Computed values

At the r2SCAN+D4 level, P4O6S2 [C2/c] shows a formation energy of -1.45 eV per atom. According to r2SCAN+D3, Mg(OH)Cl [P21/m] has a net magnetic moment of 0.00 μB per atom. According to r2SCANh, NaAlS2 [C2] has a calculated least direct gap of 4.21 eV, a density of 2.34 g/cm³ and an energy above competing phases of 63 meV/atom. At the an independent-particle absorption spectrum (r2SCAN, shifted to HSE06's gap) level, Nb3O7F [Cmm2] shows a birefringence at 589 nm of 0.137, a refractive index at 589 nm of 2.18 and a calculated height of the onset of absorption above the band gap of 1.04 eV. According to DFT-PBEsol, GaN (gallium nitride) (-2.25% equibiaxial strain in (0001)) has a strain normal to the (0001) plane of 1.093 %. At the r2SCAN+rVV10 level, Ba2PH [R-3m] shows a formation energy of -0.99 eV per atom. At the vdW-DF3-opt2 level, TcOCl2F [Immm] shows a density of 3.33 g/cm³, an energy above competing phases of 54 meV/atom and a states at Fermi level of 0.37 per eV per atom. At the PET-OMAD-S (machine-learned potential) level, rock-salt TlCl [Fm-3m] shows a volume of 31.7 Å³ per atom. Experimentally, TlCl (Pm-3m) has a volume of 29.68 Å³/atom (diffraction). At the DFT-r2SCAN level, TiWN2 [P-6m2] (on the lattice of HfWN2) shows a lowest optical phonon at the zone centre (negative if imaginary) of 170.6 cm⁻¹. At the DFT-r2SCAN level, Sc2FeSi2 (scandium iron silicide) [C2/m] shows a density of 4.07 g/cm³, an energy above competing phases of -7 meV/atom and a states at Fermi level of 0.39 per eV per atom. According to DFT (LDA), α-Ta2C(10-10) surface [P-3m1] (slab thickness = 13.4 Å) has a work function of 3.35 eV. According to DFT-PBEsol, antifluorite Na2Te (-1% [001] uniaxial strain) has a bulk modulus of 21 GPa. According to DFT-HSE06, Li2Hf3O7 (lithium hafnium oxide) [P-1] has a calculated least direct gap of 6.33 eV, a calculated band gap with spin-orbit coupling of 6.30 eV, a density of 7.13 g/cm³ and an energy above competing phases of 75 meV/atom. At the PET-OMat-S (machine-learned potential) level, intermetallic Ti3Mo3Al2 [R32] shows a lowest optical phonon at the zone centre (negative if imaginary) of 103.0 cm⁻¹. According to DFT-PBE, WMoIrCu [Pmm2] has a formation energy of -0.02 eV per atom. At the DFT-r2SCAN level, intermetallic ThNi3Zn2 [P6/mmm] shows a density of 9.97 g/cm³, a cohesive energy of 4.15 eV/atom and a states at Fermi level of 0.55 per eV per atom.